{"formula": "Sm3RuO7 (Pna21, 88 atoms per cell, 150 K, diffraction)", "source": "experimental", "unit cell volume [Å³]": 1168}